- Au, at 4.5 GPa: MS2 atomic volume 17 Å^3/atom [measured: Au (Fm-3m) at ambient pressure: volume 16.88 Å³/atom (293 K, diffraction)]
- (NO)(BF4) (C2): rev-vdW-DF2 atomic volume 15 Å^3/atom
- NbZnB4 (Immm): r2SCAN atomic volume 9 Å^3/atom
- VWRe (P4mm): r2SCAN atomic volume 15 Å^3/atom
- RbLiZrF6 (P4/nmm): r2SCAN atomic volume 16 Å^3/atom
- Zr5Sn3N (P63/mcm): r2SCAN atomic volume 20 Å^3/atom
- NaLi(HSO4)2 (P1): r2SCAN+rVV10 atomic volume 11 Å^3/atom
- rock-salt SrTe: PET-OMAD-S (machine-learned potential) atomic volume 36 Å^3/atom